Simulation summary

Formula; Symmetry; Case; Theory; Remark; Result; experimental value
holmium niobium carbide (HoNbC2); Fd-3m; -; DFT-r2SCAN; -; "density 8.95 g/cm³; energy above competing phases -8 meV/atom; states at Fermi level 0.15 per eV per atom"; -
rutile tin(IV) oxide; -; -; PET-MAD-S 1.6 (machine-learned potential); -; volume 12 Å³ per atom; volume = 11.91 Å³/atom (diffraction)
FeMnAsO6; P4_2nm; -; r2SCAN+U; -; calculated band gap 1.2 eV; -
yttrium aluminum nitride (YAlN2); C2/m; -; DFT-r2SCAN; doubtful; "mean electronic relative permittivity 6.863; long-wavelength refractive index (mean over directions) 2.620"; -
HgAl2Se4; I-4; on the lattice of HgAl2S4; PBEsol+D3(BJ); -; calculated smallest direct gap 1.919 eV; -
sulvanite-type Cu3TaS4; P-43m; -; r2SCAN+rVV10; without LO-TO splitting; top optical phonon 418 cm⁻¹; Cu3TaS4 (P-43m): highest zone-centre phonon = 413 cm⁻¹ (nanostructure, Raman)
Ca2Ge3Te5; Cm; -; DFT-r2SCAN; -; "density 5.16 g/cm³; energy above competing phases 65 meV/atom; cohesive energy 3.46 eV/atom"; -
monoclinic sodium manganese(III) oxide; -; -; r2SCAN+U+rVV10; -; "density 4.29 g/cm³; energy above competing phases -62 meV/atom"; NaMnO2 (β, Pmmn): density = 4.2 g/cm³
CuI; P-3m1; -; r2SCAN+rVV10; -; "lowest optical vibration at Γ 33 cm⁻¹; highest vibration at Γ, with the longitudinal shift 175 cm⁻¹"; -
indium gallium nitride (In2GaN3); I4/mmm; -; DFT-PBEsol; -; bulk modulus 186 GPa; -
Ca-Ir-Al compound CaIrAl; Cmcm; -; a learned potential, on a structure that the potential relaxed and DFT didn't; -; "volume by a learned potential, on a structure that it relaxed and DFT didn't 19.78 Å³ per atom; formation energy by a learned potential, on a structure that it relaxed and DFT didn't -0.633 eV per atom; energy above rivals by a learned potential, on a structure that it relaxed and DFT didn't 31 meV per atom"; -
yttrium gallium nitride (YGaN2); P-4m2; at 2.5 GPa; DFT-PBEsol; without LO-TO splitting; top optical phonon 613 cm⁻¹; -
titanium molybdenum carbide (TiMoC); I-4m2; -; PET-OMAD-S (machine-learned potential); -; energy of formation -0.4 eV per atom; -
barium metastannate; Imma; +0.8% uniaxial strain along [001]; rigid-ion Morse (force field); doubtful; "energy relative to the unstrained cell 0.655 meV/atom; uniaxial stress, positive in tension 1.834 GPa"; -
cesium copper manganese fluoride (Cs2CuMnF6); P4_2/mnm; -; r2SCAN+U; -; volume 16 Å³ per atom; -
AlInPAs; P3m1; +2.4% biaxial strain in the (0001) plane; DFT-PBEsol; -; "lattice constant a 4.176 Å; lattice constant c 6.616 Å; density 4.116 g/cm³; mean distance to the nearest neighbour 2.457 Å; shortest distance from As to its first shell of neighbours 2.524 Å; longest distance from As to its first shell of neighbours 2.643 Å"; -
zinc blende aluminum monophosphide; F-43m; +2% biaxial strain in the (001) plane; DFT-PBEsol; -; "energy relative to the unstrained cell 6.066 meV/atom; mean in-plane stress, positive in tension 2.359 GPa"; -
Pb2InS2I; R3m; -; r2SCAN with spin-orbit coupling; -; "share of the conduction edge's spins on one axis in r2SCAN 100 %; valley splitting of the valence edge in r2SCAN 0.000 meV"; -
AuPO3; C222_1; -; r2SCAN+rVV10; -; static permittivity 5; -
Ti on nitride planes Al·Al·Al·Ga·Al·Al·Al on GaN at −2.15% strain, In in channel plane 2; -; -; PBE; planes in order from the GaN; "sheet density 15.1 10¹²/cm²; mean barrier height 1.52 eV; depth of the electron gas 3.82 Å; subband splitting 1.01 eV"; -
Cs2NaCuH6; I4/mmm; -; DFT-HSE06; -; calculated band gap 2.7 eV; -
cubic strontium difluoride; -; at 12 GPa; GW (G₀W₀@PBE); -; calculated smallest direct gap 10.97 eV; -
vanadium cobalt boride (VCo3B2); P6/mmm; -; DFT-r2SCAN; -; "density 7.28 g/cm³; energy above competing phases 255 meV/atom; cohesive energy 5.35 eV/atom; states at Fermi level 0.47 per eV per atom"; -
LaScO3; P-6m2; -; DFT-PBE; -; lowest optical phonon at the zone centre (negative if imaginary) 85.10 cm⁻¹; -